Simulation summary

Within HSE06, Ba2ZnF8 in C2/m is found to have a clamped-ion dielectric permittivity ε(∞) of 3.26, an index of refraction (n) of 1.80, a birefringence Δn of 0.464, a reflectance R (hν < Eg) of 0.082 and an electronic dipole polarizability of 16.6 Å³ per formula unit.
monoclinic MnCu2BaCl8 in C2/m was studied in r2SCAN+U+rVV10 shifted to the HSE06 gap, where its computed absorption onset relative to the band gap equals 0.13 eV, its absorption threshold for vertical transitions at α = 10 μm⁻¹ equals 1.93 eV, its linear absorption coefficient (direct transitions, 589 nm) equals 32 per μm and its limiting efficiency of a 0.5-micrometre-thick solar cell based on the direct absorption spectrum equals 27.2 %.
Within r2SCAN+rVV10, the cubic LaB6(111)/tetragonal BaHfN2(001) interface (remark: this method failed a lab check: work of separation) is found to have a work of separation (WoS) of 0.58 J m⁻².
Within r2SCAN with HSE06 band edges, La on Ga's site in NaLaGa4S8 in Fddd (site 32h at 0.09 0.3 0.25) is found to have a zero-phonon transition energy for electron capture by the q = +1 defect of 2.15 eV, a reorganisation energy λ for electron capture by a centre of charge +1 of 0.63 eV, an emission maximum assuming radiative electron capture by a center of charge +1 of 1.52 eV and an emission linewidth at 300 K for electron capture by the +1 charge state of 0.44 eV.
Within PBEsol, cubic ordered Hf0.5Zr0.5Mo2 in F-43m is found to have a density of states N(E) averaged over approximately EF ± 0.2 eV of 0.540 states/eV per atom, a Drude plasma energy ħω_p averaged over directions of 5.137 eV and a ρ × λ (directional average) of 11.53 10⁻¹⁶ Ω m².
Within r2SCAN, tetragonal Al3MgCa in I-4m2 is found to have a stiffness coefficient c11 of 95.5 GPa, a stiffness coefficient c12 of 33.7 GPa, a stiffness coefficient c13 of 25.3 GPa, a stiffness coefficient c33 of 134 GPa, a stiffness coefficient c44 of 45.5 GPa and a stiffness coefficient c66 of 36.3 GPa.
tungstenite (WS2) in P6_3/mmc was studied in optB86b-vdW, where its V/N equals 18.1 A^3/atom. Measurements on it find a volume of 17.68 Å³/atom (diffraction).
Ag2Zn3F8 in C2/m was studied in r2SCAN, where its formation energy relative to the convex hull equals 57 meV/atom, its crystal binding energy relative to isolated atoms equals 3.42 eV per atom and its density equals 5.20 g/cm^3.
orthorhombic Ti2S in Pnma was studied in r2SCAN, where its E_form equals -1.16 eV per atom.
Within r2SCAN, Sr8AuGa2 in C2/m is found to have an average volume of strontium atoms by Bader partitioning of 28.1 Å3, an average volume of gold atoms by Bader partitioning of 67.0 Å3 and an average volume of gallium atoms by Bader partitioning of 62.8 Å3.
Within r2SCAN+rVV10, monoclinic C16H14N4O6 in C2/c is found to have an average volume of carbon atoms by Bader partitioning of 8.7 Å3, an average volume of hydrogen atoms by Bader partitioning of 3.8 Å3, an average volume of oxygen atoms by Bader partitioning of 17.4 Å3 and an average volume of nitrogen atoms by Bader partitioning of 14.7 Å3.
orthorhombic ZnPd5Mg2 in Pbam was studied in r2SCAN, where its Drude plasma frequency equals 4.32 eV, its RMS Fermi velocity equals 6.29 ×10⁵ m/s, its bulk resistivity × electron mean free path equals 17.8 ×10⁻¹⁶ Ω m², its lowest free-carrier plasma energy equals 3.70 eV, its largest principal plasma frequency equals 4.78 eV and its figure of merit ρλ along the optimal transport axis equals 15.9 ×10⁻¹⁶ Ω m².
tetragonal MnW4 in I4/m was studied in r2SCAN, where its DOS(EF) (with SOC) equals 0.93 per eV per atom and its cohesive energy per atom with spin-orbit coupling (SOC) equals 6.58 eV per atom.
monoclinic CaSe2 in C2/c was studied in r2SCAN+rVV10, where its number of electrons in occupied 4p states per Se atom equals 4.8 and its DOS-weighted average of E − E_VBM over occupied Se 4p states equals -2.47 eV.
tetragonal AlYGe in I4/mmm was studied in r2SCAN, where its computed band-gap energy equals 0.00 eV.
Within r2SCAN+rVV10, monoclinic In2BaP2 in P2_1/m (temperature: 600 K) is found to have a lattice contribution to the thermal conductivity along a within one grain of size 100 nm of 1.1 W/m-K, a lattice thermal conductivity along the b axis within a single 100 nm grain of 1.8 W/m-K and a κL along c in a single 100 nm grain of 0.75 W/m-K.
hexagonal Al3CoEr2 in P6_3/mmc was studied in r2SCAN (remark: metallic, and in good metals electrons carry most of the heat), where its bulk-to-shear modulus ratio equals 1.40, its longitudinal acoustic velocity equals 5.00 km/s, its transverse elastic wave velocity vt equals 3.03 km/s, its average sound velocity equals 3.35 km/s, its Debye temperature (ΘD) equals 378 K and its κ_min equals 0.89 W/m-K.
Within optB88-vdW, trigonal GaPtLaO6 in P312 is found to have a density of states N(E) averaged over approximately EF ± 0.2 eV of 0.886 states/eV per atom.
the monoclinic Lu2WO6(001)/tetragonal KAlF4(001) interface, fit 2 was studied in r2SCAN+rVV10, where its work of separation (WoS) equals 0.679 J m⁻², its shortest interfacial contact distance equals 2.38 angstrom and its interface dipole potential step ΔV equals 2.86 eV.
rhombohedral Sn3TiS6Se2 in R-3m was studied in PBEsol, where its lowest optical-branch frequency at the BZ center (negative for an imaginary mode) equals -35.73 cm⁻¹.
cubic NbFePb2O6 in Fm-3m was studied in r2SCAN (remark: not the ground state), where its V/N equals 12.8 A^3/atom.
monoclinic ordered Sc3AsTe1.5S0.5 in C2/m was studied in r2SCAN, where its rigidity modulus equals 51.8 GPa, its Young's modulus E equals 128 GPa, its ν equals 0.23, its density equals 5.16 g/cm^3, its bulk modulus of elasticity equals 79.8 GPa and its universal anisotropy equals 0.50.
Within r2SCAN, TaMnO2F4 in P4/mmm (2 + 2 superlattice) (remark: not the ground state) is found to have a reflectance R at λ = 589 nm of 3.884 %, a refractive index at 589 nm of 1.410, an optical extinction coefficient at a wavelength of 589 nm of 0.244, a refractive index at 193 nm of 1.216 and an optical extinction coefficient at a wavelength of 193 nm of 0.721.
monoclinic Nb2O5 in C2/m (-0.8% axial strain in the [100] direction) was studied in SOGGA11 (remark: doubtful: it relaxed to a cell whose proportions differ from the given one's by over 8%; without LO-TO splitting), where its highest Γ-point phonon frequency equals 944 cm⁻¹. When unstrained Nb2O5 (N, C2/m) is measured, the highest zone-centre phonon is 995 cm⁻¹ (298 K).
tetragonal Ag3ScY2 in P4/mmm was studied in r2SCAN, where its average volume of yttrium atoms by Bader partitioning equals 17.1 Å3, its average volume of scandium atoms by Bader partitioning equals 12.4 Å3 and its average volume of silver atoms by Bader partitioning equals 29.4 Å3.
Within r2SCAN+rVV10, C6H12N2O6P2Zn2 in P21/c is found to have a mean Bader charge on nitrogen atoms of -1.09 e, a mean Bader charge on hydrogen atoms of 0.06 e, a mean Bader charge on zinc atoms of 1.35 e, a mean Bader charge on carbon atoms of 0.08 e, a mean Bader charge on phosphorus atoms of 3.68 e and a mean Bader charge on oxygen atoms of -1.52 e.
orthorhombic TiLaF6 in Immm was studied in HSE06, where its magnitude of the largest Ti magnetic moment within atomic spheres equals 0.73 μB.
triclinic C12H24Cl2CuN4O18Sr2 in P-1 was studied in r2SCAN+rVV10, where its average volume of strontium atoms by Bader partitioning equals 16.6 Å3, its average volume of copper atoms by Bader partitioning equals 9.9 Å3, its average volume of carbon atoms by Bader partitioning equals 7.3 Å3, its average volume of oxygen atoms by Bader partitioning equals 17.5 Å3, its average volume of nitrogen atoms by Bader partitioning equals 14.1 Å3 and its average volume of hydrogen atoms by Bader partitioning equals 2.7 Å3.
triclinic GaInZnTe2Se2 in P1 was studied in r2SCAN + SOC, where its intrinsic S at T = 900 K (DOS scattering model) equals -763 μV/K.
monoclinic RuBa2O2Se2 in C2/m (temperature: 300 K) was studied in r2SCAN, where its v_median of heat carriers along the axis of smallest κ equals 1.4 km/s and its median τph (heat carriers, lowest-κ direction) equals 35 ps.
Nb3W2Mo2 in R-3m was studied in r2SCAN, where its mean Bader charge on niobium atoms equals 0.55 e, its mean Bader charge on tungsten atoms equals -0.54 e and its mean Bader charge on molybdenum atoms equals -0.28 e.
Within r2SCAN, tetragonal TaMn2Ge in I4/mmm is found to have a computed band-gap energy of 0.00 eV.